Simulation summary

Task: estimate the r2SCAN result for V₂CrPt₉ (P4/mmm).
Answer: quadrupole coupling size (Cr) 3.60 MHz and highest NQR line (Cr) 1.80 MHz

Task: estimate the HSE06 result for the (101̄2) face of Ca₂CuZn₂P₃ (P6₃/mmc) (a half-occupied layer of Ca termination above Cu (out of CuP₂), 2 P (out of CuP₂), Zn, a half-occupied layer of Ca and Zn, from the bulk band edges).
Answer: surface electron affinity 1.9 eV

Q: What does PET-OMAD-S (machine-learned potential) give for TaNbN (P4/nmm)?
A: The elastic constant C44 is 78.32 GPa, the Poisson's ratio (Hill average) is 0.319, the longitudinal speed of sound in a polycrystal is 5.394 km/s, the transverse speed of sound in a polycrystal is 2.780 km/s and the elastic Debye temperature is 394.7 K.

Task: estimate the r2SCAN shifted to the HSE06 gap result for Ba4ZnIr2O10 (Cmc21).
Answer: refractive index at 589 nm (along a) 2.24, refractive index at 589 nm (along b) 2.31 and refractive index at 589 nm (along c) 2.01

Q: What does GLLB-SC give for Ag₂GeS₃ (Cmc2₁) (single point on the r2SCAN geometry)?
A: The calculated band gap is 1.5 eV.
In experiments on it, the optical gap is 2.04 eV (extrapolated as for an indirect gap, at an unstated temperature, by diffuse reflectance, on a polycrystalline sample).

Q: What does r2SCAN shifted to the HSE06 gap give for RbSc(SeO₄)₂ (P3̄)?
A: The onset of direct absorption at 1 per μm is 6.35 eV, the calculated onset above band gap is 0.08 eV, the onset of direct absorption at 10 per μm is 6.64 eV, the direct absorption at 589 nm is 0.00 per μm and the efficiency of an ideal solar cell 0.5 μm thick by direct absorption is 0.0 %.

Q: What does r2SCAN give for SrSc₂S₄ (Cmcm)?
A: The calculated band gap is 1.2 eV.

Q: What does r2SCAN+U give for Sr2La2MgMnO8 (P4/mmm)?
A: The electron mass (in the ab plane) is 0.29 m_e.

Task: estimate the r2SCAN+rVV10 result for Sr₃PbBr₈ (C222).
Answer: electron mass (along c) 0.66 m_e, electron mass (along a) 1.5 m_e and electron mass (along b) 13 m_e

Task: estimate the r2SCAN+rVV10 with HSE06 band edges result for cubic Ge(100) covered by hexagonal CuAlO₂(101̄0).
Answer: valence offset (film less substrate) -1.97 eV and conduction offset (film less substrate) 0.865 eV

Q: What does r2SCAN give for MgSc2F8 (C2/m)?
A: The gap slope with pressure is 4.9 meV/GPa, the calculated gap slope with log volume is -0.36 eV, the calculated least direct gap slope with log volume is 0.08 eV and the hydrostatic bulk modulus is 73.2 GPa.

Q: What does r2SCAN+rVV10 with HSE06 band edges give for Sc substituting for Mg in wurtzite MgTe (P6₃mc)?
A: The unpaired electrons (charge +1) is 0.00 and the unpaired electrons (charge 0) is 1.

Q: What does r2SCAN give for Ti₂Nb₃Pd (P1̄)?
A: The elastic constant (C45) is 1.2 GPa, the elastic constant (C46) is -0.1 GPa and the elastic constant (C56) is -0.7 GPa.

Task: estimate the r2SCAN+rVV10 result for La₄PtTe₃ (Cmmm).
Answer: permittivity at 633 nm (ε1) 2.9 and permittivity at 633 nm (ε2) 3.9

Task: estimate the r2SCAN result for CaY₅Mg₄ (P4/mmm).
Answer: log moment slope with log volume -0.23 and hydrostatic bulk modulus 38.3 GPa

Task: estimate the r2SCAN result for LaAgAl₃ (Cmcm).
Answer: volume 21 Å³ per atom

Task: estimate the r2SCAN+rVV10 result for K₃AlSe₃ (P2₁/c).
Answer: electron density of states mass 0.29 m_e, effective density of conduction states at 300 K 3.9e+18 per cm³, distance to the next conduction band 0.68 eV, hole mass 3.3 m_e, hole density of states mass 5.1 m_e and effective density of valence states at 300 K 2.9e+20 per cm³

Task: estimate the r2SCAN result for NbVPt2 (P4/mmm).
Answer: quadrupole coupling size (V) 4.02 MHz and highest NQR line (V) 0.861 MHz

Q: What does r2SCAN give for La₄Ru₂Zn (R3̄m)?
A: The unscreened plasma energy of free electrons is 2.68 eV, the least unscreened plasma energy over polarisations is 2.52 eV, the lowest plasmon is 10.25 eV, the sunlight absorbed by an opaque piece is 44 %, the daylight through a 10 nm film is 24 % and the width of hyperbolic range is 0.00 eV.

Task: estimate the r2SCAN result for AgCu (P63/mmc) (on the lattice of SnCu).
Answer: density of states within about 0.2 eV of the Fermi level 0.288 states/eV per atom, mean Fermi velocity 8.334 10⁵ m/s, Drude plasma energy (mean over directions) 6.599 eV, Drude plasma energy (in the basal plane) 6.153 eV, Drude plasma energy (along c) 7.411 eV and resistivity times mean free path, ρλ (mean over directions) 12.02 10⁻¹⁶ Ω m²

Q: What does r2SCAN give for Hf₂In₂N (R3̄m)?
A: The lowest optical phonon at the zone centre (negative if imaginary) is 57.56 cm⁻¹.

Q: What does r2SCAN+rVV10 give for fcc Pd(100) grown on cubic Lu₂O₃(100)?
A: The shortest distance across is 1.98 Å and the interface dipole is 1.68 eV.

Task: estimate the r2SCAN with spin–orbit coupling result for electrons in HfZrO4 (P4/nbm).
Answer: Seebeck coefficient at 300 K (doping 1e+18 per cm³) -478 μV/K, Seebeck coefficient at 300 K (doping 1e+19 per cm³) -283 μV/K, Seebeck coefficient at 300 K (doping 1e+20 per cm³) -113 μV/K and Seebeck coefficient at 300 K (doping 1e+21 per cm³) -28 μV/K

Q: What does HSE06+D3 give for CoSb₃ skutterudite?
A: The lattice constant a is 8.863 Å.
As measured, it has a = 9.039 Å (skutterudite, 298 K).

Q: What does HSE06 give for Pb substituting for Bi in tetragonal zircon BiVO₄ (I4₁/amd)?
A: The transition level above valence band (+1/-1) is 0.97 eV and the transition level below conduction band (+1/-1) is 2.78 eV.

Q: What does r2SCAN with spin–orbit coupling give for AgBiCr₄O₁₄ (I4) (remark: The holes are so heavy that they may hop rather than move in bands, which the calculation assumes)?
A: The undoped Seebeck coefficient with scattering by density of states (900 K) is -954 μV/K.

Q: What does r2SCAN give for Ta4GaP (P4/mcc)?
A: The unscreened plasma energy of free electrons is 2.65 eV, the lowest plasmon is 20.89 eV, the sunlight absorbed by an opaque piece is 43 %, the daylight through a 10 nm film is 18 %, the width of hyperbolic range is 0.00 eV and the mean interband ε2 from 800 to 2500 nm is 38.

Q: What does r2SCAN give for In₄NP₃ (Cm)?
A: The calculated band gap is 0.0 eV.

Task: estimate the r2SCAN+U result for Cu₂NiTi₃(PO₄)₆ (P1).
Answer: volume 12 Å³ per atom

Task: estimate the r2SCAN+rVV10 result for LiTl₂PbBr₅ (Cmc2₁).
Answer: mean Bader basin volume (Li) 3.9 Å³, mean Bader basin volume (Tl) 31.0 Å³, mean Bader basin volume (Pb) 25.2 Å³ and mean Bader basin volume (Br) 37.9 Å³

Q: What does r2SCAN give for ZnRuSbO₆ (P4₂nm)?
A: The energy above hull is 37 meV/atom, the cohesive energy is 4.40 eV/atom, the density is 6.42 g/cm³ and the formation energy with spin-orbit coupling is -1.357 eV/atom.

Task: estimate the BEEF-vdW result for Sr2PtH4 (I4/mmm).
Answer: lowest optical phonon at the zone centre (negative if imaginary) 75.93 cm⁻¹